First-principles data

- GaPtSc in P6̄2m: r2SCAN volume 17 Å³ per atom
- Ca3RhPd2 in Cmmm: r2SCAN volume 21 Å³ per atom
- RbTaF6 in R-3m: HSE06 volume 19 Å³ per atom
- ClGe₂La₃S₈ in C2/c: r2SCAN volume 25 Å³ per atom
- In3AlBi4 in P-4m2: r2SCAN volume 37 Å³ per atom
- B₂GeNi₂O₆ in R3̄: r²SCAN+U+rVV10 volume 10 Å³ per atom
- GdGeIr in Pnma: r2SCAN volume 19 Å³ per atom
- cubic Al₃Ti: r2SCAN volume 15 Å³ per atom
- Ag₄Au₅Pd in P1̄: r2SCAN volume 17 Å³ per atom
- PtPdLiGa in P4mm: r2SCAN volume 14 Å³ per atom
- La₂NaSSe₃Tl in Pm: PBEsol volume 29 Å³ per atom
- As₂CuEr in P4/nmm: r2SCAN volume 18 Å³ per atom [experiment: volume 18.30 Å³/atom (293 K, diffraction)]
- MoS₈TiW₂ in Pmm2: r²SCAN+rVV10 volume 18 Å³ per atom
- Sb₄Si in I4₁/a: r²SCAN+rVV10 volume 30 Å³ per atom
- Ba₃Hf₂KNb₂O₁₂ in P4̄m2: r2SCAN volume 14 Å³ per atom
- YSc2InN in P4/mmm, +0.75% uniaxial strain along [110]: MS-B86bl volume 20 Å³ per atom